DFT results

When holes in cubic La₃Au₃Bi₄ (I4̄3d, No. 220) is calculated with r2SCAN+SOC (remark: The undoped crystal's own electrons and holes change the coefficient by 10 μV/K or more up to 10¹⁸ per cm³ at 300 K, up to 10²⁰ at 600 K and up to 10²⁰ at 900 K, and the second set's often at heavier doping and lower temperature too. Those values, of which some even have their sign reversed, hang on the gap, and on giving electrons and holes the same relaxation time. r2SCAN usually makes a gap too narrow. HSE06 gives these bands a gap of 0.49 eV), the highest power factor normalised by the relaxation time at 300 K is 14 ×10¹⁰ W/(m K² s), the highest power factor normalised by the relaxation time at 600 K is 24 ×10¹⁰ W/(m K² s) and the highest power factor normalised by the relaxation time at 900 K is 28 ×10¹⁰ W/(m K² s).
When a (010)-oriented orthorhombic LiSiB₆ surface (Imma, No. 74) (alternative slab cut) is calculated with r2SCAN (remark: may be polar), the surface formation energy is 1.98 J m⁻².
We ran r2SCAN on γ-disodium tetrafluoroberyllate (evaluated at temperature T = 300 K) and found that its a-axis κph within one 100 nm crystallite is 1.6 W/(m·K), its κL along b in a single 100 nm grain is 2.5 W/(m·K) and its single-grain lattice thermal conductivity κl (c axis, 100 nm grain) is 2.7 W/(m·K).
When La12Co6Tl (Im-3) is calculated with r2SCAN+DMFT at 600 K with a fixed double counting, paramagnetic, the gap in the paramagnetic DMFT spectral function is 0.0 eV, the effective mass enhancement from dynamical mean-field theory is 1.15, the DMFT-calculated electronic heat capacity coefficient per f.u. is 40.2 mJ/(mol K²), the highest DMFT-calculated instantaneous local moment along the quantization axis is 1.40 μB and the largest screened local moment along one axis from paramagnetic DMFT is 0.14 μB.
We ran r2SCAN+rVV10 with HSE06 band edges on interstitial O in PdGeO4 (C2/m) and found that its no. of unpaired e⁻ (charge +2) is 0.00, its no. of unpaired e⁻ (charge +1) is 1 and its no. of unpaired e⁻ (charge 0) is 0.00.
We ran r2SCAN on tetragonal Rb₂PdH₄ (P4₂/mnm, No. 136) and found that its rms thermal displacement of Rb atoms parallel to c at 298 K is 0.184 Å, its rms displacement of Rb perpendicular to c at 298 K is 0.170 Å, its rms thermal displacement of Pd atoms parallel to c at 298 K is 0.155 Å, its rms displacement of Pd perpendicular to c at 298 K is 0.146 Å, its rms thermal displacement of H atoms parallel to c at 298 K is 0.207 Å and its rms displacement of H perpendicular to c at 298 K is 0.226 Å.
We ran r2SCAN+SOC on electrons in Ag3TaTe2Se2 (Cmm2) and found that its Seebeck coefficient (1e+18 cm⁻³ doping, 600 K) is -686 μV K⁻¹, its Seebeck coefficient (1e+19 cm⁻³ doping, 600 K) is -488 μV K⁻¹, its Seebeck coefficient (1e+20 cm⁻³ doping, 600 K) is -292 μV K⁻¹ and its Seebeck coefficient (1e+21 cm⁻³ doping, 600 K) is -107 μV K⁻¹.
We ran r2SCAN shifted to the HSE06 gap on monoclinic Mn₃Rh₂Se₈ (C2/m, No. 12) and found that its refractive index n at 589 nm for polarisation normal to (100) is 3.82, its refractive index nb at 589 nm is 3.62 and its real part of the refractive index for E ∥ c at 589 nm is 3.35.
When a (21̄1̄6)-oriented rhombohedral PbF₃ surface (R3̄, No. 148) (atoms: as cut) is calculated with r2SCAN+rVV10, the surface ionization potential (semilocal DFT) is 9.43 eV and the surface χ (semilocal DFT) is 6.47 eV.
We ran PET-OMat-S (machine-learned potential) on BaPtTe (P-6m2) and found that its lowest zone-center optical phonon frequency (negative if imaginary) is 47.74 cm⁻¹.
We ran r2SCAN on Ta2Pt3S8 (Pbam) and found that its high-frequency edge of the phonon DOS is 408 cm⁻¹, its arithmetic mean of the phonon frequencies is 238 cm⁻¹, its Debye temperature θD from the average phonon frequency is 457 K, its largest gap in the phonon spectrum is 60 cm⁻¹, its zero-point vibrational energy (ZPVE) is 44.3 meV per atom and its isochoric specific heat capacity (298 K) is 0.237 J/(g K).
We ran PET-OMat-S (machine-learned potential) on tetragonal Ba₃CaTa₄Ir₄ (I4mm, No. 107) (ε_[100] = +0.8%, uniaxial) and found that its atomic volume is 27.7 Å3/atom.
We ran r2SCAN+U and HSE06 on tetragonal MnTaWO₆ (P4₂nm, No. 102) and found that its second-order elastic constant C11 is 259 GPa, its second-order elastic constant C12 is 163 GPa, its second-order elastic constant C13 is 150 GPa, its second-order elastic constant C33 is 333 GPa, its second-order elastic constant C44 is 84.0 GPa and its second-order elastic constant C66 is 179 GPa.
We ran HSE06 on SrGaWO5 (C2/c) and found that its calculated smallest valence-to-conduction band separation at the same k-point is 1.44 eV.
When orthorhombic caesium metaphosphate (Immm, No. 71) is calculated with HSE06+BSE, the Eb (lowest direct exciton) is 2.121 eV and the refractive index at 589 nm including excitonic effects is 1.548.
When C12H12CoN2O6V2 (P-1) is calculated with r2SCAN+rVV10, the mean net atomic charge of N from Bader analysis is -1.33 e, the mean net atomic charge of H from Bader analysis is 0.07 e, the mean net atomic charge of Co from Bader analysis is 1.44 e, the mean net atomic charge of V from Bader analysis is 2.25 e, the mean net atomic charge of C from Bader analysis is 0.17 e and the mean net atomic charge of O from Bader analysis is -1.02 e.
We ran HISS on monoclinic K₃RbAg₂Sb₂ (Pm, No. 6) and found that its calculated lowest direct bandgap is 2.010 eV.
We ran PBEsol on Ag on the Nb site (Ag_Nb) (site 3 of 3) in tetragonal BaNb₇O₉ (P4/mmm, No. 123) (x_Ag = 14.3%) and found that its N(E) within ~0.4 eV of EF is 0.307 states/eV per atom.
We ran r2SCAN+rVV10 on monoclinic MoSn₂S₄Se₂ (C2/m, No. 12) and found that its N(E) within ~0.2 eV of EF is 0.550 states/eV per atom.
When trigonal Ta₂MoCo₉ (P3̄m1, No. 164) is calculated with EAM (force field), the lowest zone-center optical phonon frequency (negative if imaginary) is 78.94 cm⁻¹.
When monoclinic TlThTe₂Br (P2₁/m, No. 11) is calculated with r2SCAN+rVV10, the ΔE_hull is 45 meV per atom, the cohesive energy Ec is 4.26 eV per atom, the calculated density is 6.60 g cm⁻³ and the formation energy with SOC is -1.188 eV per atom.
When cubic Hf₃Zn (Pm3̄m, No. 221) is calculated with r2SCAN, the electric field gradient Vzz at Hf is 1.53 ×10²¹ V/m², the ηQ(Hf) is 0.00, the absolute value of the nuclear quadrupole coupling constant of hafnium is 125 MHz, the highest ν_NQR(Hf) is 26.7 MHz and the electric field gradient Vzz at Zn is 0.00 ×10²¹ V/m².
We ran r2SCAN+rVV10 on hexagonal indium(II) selenide (P6₃mc, No. 186) (temperature: 300) and found that its κL,c(300 K) from DFT (r2SCAN) + phonon BTE is 1.08 W/(m·K). Experiment gives InSe (R3m) a thermal conductivity of 0.76 W/(m K) (along c, 295 K, time-domain thermoreflectance).
We ran r2SCAN on monoclinic YCuSe₂ (C2/m, No. 12) and found that its vibrational free energy F_vib at T = 50 K is 25 meV per atom, its vibrational free energy F_vib at T = 100 K is 20 meV per atom, its vibrational free energy F_vib at T = 200 K is -3 meV per atom, its vibrational free energy F_vib at T = 298 K is -37 meV per atom, its vibrational free energy F_vib at T = 600 K is -185 meV per atom and its vibrational free energy F_vib at T = 1000 K is -441 meV per atom.